Calculated properties

Q: What does r²SCAN+U give for the (001) surface plane of beta-CrPO4 (space group Cmcm) (half a layer of Cr termination above O)?
A: The empty surface states below conduction bottom is 0.99 eV and the tensile surface stress averaged over directions is -0.6 N/m.

Task: estimate the GGA-PBEsol result for ZnO (space group P63mc) (-0.5% biaxial strain parallel to (11-20)).
Answer: lowest optical phonon at the zone centre (negative if imaginary) 29.53 cm⁻¹

Q: What does HSEsol give for Cs2Te (space group Pnma)?
A: The calculated band gap is 2.56 eV.
Experiment gives Cs2Te (Pnma) a band gap of 3.2 eV (p-type).

Task: estimate the r²SCAN result for LaFe2GeSi (space group I4mm).
Answer: bulk modulus 105 GPa

Task: estimate the r²SCAN result for NaCuO (space group I4/mmm).
Answer: mean Bader basin volume (Na) 8.7 Å³, mean Bader basin volume (Cu) 21.1 Å³ and mean Bader basin volume (O) 14.8 Å³

Q: What does HSE give for the (11-1) surface plane of NiSb2F8 (space group C2/c) (half a layer of F termination above Sb, from the bulk band edges)?
A: The surface electron affinity is 3.52 eV.

Task: estimate the r²SCAN+rVV10 result for Pm-3m YAg(111) on P-3m1 CaMg2Sb2(10-11) (remark: this method failed a lab check: work of separation).
Answer: work of separation 1.27 J/m²

Task: estimate the r²SCAN+rVV10 result for the (101) surface plane of Ba4AuGa (space group P4/mmm) (half a layer of AuGa termination above 2 Ba).
Answer: work function 2.95 eV

Task: estimate the r²SCAN+rVV10 result for PdTe2 (space group C2/m).
Answer: shear modulus 24.4 GPa, Young's modulus 65.8 GPa, Poisson ratio 0.35, density 7.96 g/cm³, hydrostatic bulk modulus 70.2 GPa and universal anisotropy index 0.44
In the lab, PdTe2 (Cd(OH)2 (C6) type, P-3m1) shows a density of 8.3 g/cm³ (single crystal, X-ray density). In the lab, PdTe2 (trigonal CdI2 type, P-3m1) shows a bulk modulus of 102 GPa (high-pressure X-ray diffraction).

Q: What does r²SCAN+D3(BJ)-ATM give for In2AlP3 (space group P63mc)?
A: The volume is 23.7 Å³/atom.

Q: What does r²SCAN give for Li2NpCl6 (space group P42/mnm)?
A: The electron effective mass is 15.00 m_e.

Task: estimate the r²SCAN result for K2Mg2Si2O7 (space group P-31m).
Answer: rms displacement along one axis at 0 K (K) 0.052 Å, rms displacement along one axis at 0 K (Mg) 0.050 Å, rms displacement along one axis at 0 K (Si) 0.039 Å and rms displacement along one axis at 0 K (O) 0.054 Å

Task: estimate the r²SCAN + spin-orbit coupling result for MnFe2SnN (space group P4/mmm).
Answer: orbital moments (spins along a, N) 0.000 μB

Q: What does r²SCAN + spin-orbit coupling give for holes in CaSnSeS (space group Pmm2) (remark: The undoped crystal's own electrons and holes change the coefficient by 10 μV/K or more up to 10¹⁸ per cm³ at 300 K, up to 10¹⁹ at 600 K and up to 10¹⁹ at 900 K, and the second set's often at heavier doping and lower temperature too. Those values hang on the gap, and on giving electrons and holes the same relaxation time. r2SCAN usually makes a gap too narrow. HSE06 gives these bands a gap of 0.13 eV)?
A: The highest power factor over relaxation time (with a coefficient of at least 100 microvolt per K, 300 K) is 2.2 ×10¹⁰ W/(m K² s) and the highest power factor over relaxation time (with a coefficient of at least 100 microvolt per K, 600 K) is 8.2 ×10¹⁰ W/(m K² s).

Q: What does phonons at Γ and the response to a field (r²SCAN+rVV10) give for IrTe6Br3 (space group R-3c)?
A: The static permittivity, as AMSET was given it is 23.1 and the polar phonon's effective energy is 14 meV.

Task: estimate the r²SCAN on a learned potential's paths result for migration of the Ba interstitial in Ba3Sc2O5S (space group P4/mmm) (ion charge: 2, path: the easiest).
Answer: migration barrier 0.12 eV